Formula; Space group; Case; Theory; Remark; Cell volume per atom [Å3/atom]; measured
Ba3 Ir1 Na1 O9 Ru1; No. 186; -; r²SCAN; -; 14.5; -
Mg1 O1 Zr3; No. 221; -; vdW-DF-cx; -; 18.1; -
WMoTeSe3; P3m1; -; r²SCAN+rVV10; -; 21.8; -
NiAs-type MnAs; -; -; r²SCAN; -; 17.4; MnAs (Pnma): volume = 16.73 Å³/atom (diffraction)
Cs2 F5 Nb1 O1 Rb1; No. 107; +1% equibiaxial strain in (100); r²SCAN; -; 21.0; -
B2 TaRu; Pm-3m; -; GGA-PBEsol; -; 15.5; volume = 16.19 Å³/atom (diffraction)
Ba2CaReO6; I4/m; -; r²SCAN; -; 14.8; volume = 14.56 Å³/atom (diffraction)
Ga4 Mg2 Sn1; No. 139; -; r²SCAN; -; 20.1; -
α-Al2O3; No. 167; -; optB88-vdW; -; 8.7; volume = 8.48 Å³/atom (diffraction)
Ag1 Al4 Cu1 Pt2; No. 65; -; GGA-PBEsol; -; 14.4; -
Mo1 Nb2 Ti1; No. 123; -; r²SCAN; -; 17.1; -
Ga3 O6 Ti1; No. 11; -; r²SCAN+U; -; 10.9; -
Co1 Ru3 Y2; No. 166; -; r²SCAN; -; 17.1; -
Si3 Sr4 Zn1; No. 25; -; r²SCAN; -; 28.8; -
Ag1 O3 Se1; No. 12; -; r²SCAN+D3(BJ); -; 15.7; -
Ag1 Li3 Ru2 Sc6; No. 107; -; PET-OMat-S (machine-learned potential); -; 19.8; -
HfGeN2O; I4mm; -; GGA-PBEsol; -; 15.3; -
Ag8TeF6; R-3; -; r²SCAN; -; 15.9; -
Ir1 K2 O7 Pr2; No. 167; -; r²SCAN; -; 15.0; -
B3 Ti1; No. 12; -; HSE03+SOC; -; 8.4; -
Al1 In1 Pd2 Ta2; No. 115; -; HISS; -; 18.7; -
Fe5 Li1 O8; No. 212; -; r²SCAN+U; -; 10.4; volume = 10.32 Å³/atom (diffraction)
Ga1 In1 S1 Se1; No. 31; -; GGA-PBEsol; doubtful: it relaxed to a cell whose proportions differ from the given one's by over 8%; 22.6; -
Be1 O10 Si2 Zn4; No. 4; -; r²SCAN; -; 11.3; -
Nb1 Ta1 W2; No. 47; +3% equibiaxial strain in (001); vdW-DF-cx; -; 17.1; -
Ac1 F1 S1; No. 129; -; r²SCAN; -; 21.1; -
Ge7 Nb10; No. 164; -; r²SCAN; -; 16.7; -
Au1 Cl5 Fe1; No. 2; -; r²SCAN+U+rVV10; -; 26.2; -
CsVO3; Pbcm; -; r²SCANh; -; 19.3; volume = 19.11 Å³/atom (diffraction)